formula, symmetry, system, functional, result, experiment
Ca2Ir2Al, C2/c, -, DFT-r2SCAN, calculated E_gap with SO coupling 0.00 eV, -
Cs3PbCd2F9, P-3m1, -, DFT-r2SCAN, nearest-neighbour Cd–F distance 2.22 Å; nearest-neighbour Pb–F distance 2.42 Å; nearest-neighbour Cs–F distance 3.22 Å, -
Y3Sc2Ge3, P6_3/mcm, -, DFT-r2SCAN, bulk modulus B0 80 GPa, -
TlNbO4, P2/c, -, DFT-r2SCAN, bulk modulus B0 150 GPa, -
Tl2PuSe3, P21/m, -, r2SCAN+rVV10, avg. Bader vol. (Tl) 31.0 Å3; avg. Bader vol. (Pu) 20.5 Å3; avg. Bader vol. (Se) 32.6 Å3, -
Fr2TlYF6, Fm-3m, -, DFT-r2SCAN, Tl 6s orbital occupancy per atom 1.9; normalized first moment of the occupied Tl 6s projected density of states about the VBM -1.92 eV; Tl 6p orbital occupancy per atom 0.5; normalized first moment of the occupied Tl 6p projected density of states about the VBM -3.65 eV; Y 4d orbital occupancy per atom 1.1; normalized first moment of the occupied Y 4d projected density of states about the VBM -3.26 eV, -
AgGeTeO6, C2/c, evaluated at temperature T = 600 K, DFT-r2SCAN, median group speed of heat-carrying modes in the direction of poorest heat conduction 1.7 km/s; median heat-carrier lifetime in the least thermally conductive direction 11 ps, -
Hg4Te2SeS, I-42m, -, DFT-HSE06, calculated energy band gap 0.0 eV, -
trirutile magnesium tantalate, -, -, PBE0, static dielectric constant 31, "static permittivity 30.5 (powder, microwave dielectric measurement)"
LaHfAuAs3, P21/m, -, DFT-r2SCAN, size of the Hf NMR quadrupolar coupling CQ 653 MHz; highest-frequency Hf NQR line 136 MHz, -
LaRhPO, P4/nmm, -, DFT-r2SCAN, electric field gradient Vzz at P -2.37 ×10²¹ V/m²; EFG asymmetry (P) 0.00; electric field gradient Vzz at O 1.05 ×10²¹ V/m²; EFG asymmetry (O) 0.00; size of the O NMR quadrupolar coupling CQ 0.648 MHz; highest-frequency O NQR line 0.194 MHz, -
AgVP2S6, P2/c, "neutral S vacancy, 4g position, fractional coordinates 0.28, 0.1, 0.99, S-rich chemical potential", r2SCAN+rVV10, energy of formation with atoms fixed at their unrelaxed positions 1.16 eV; ΔM_tot 0.0 μB, -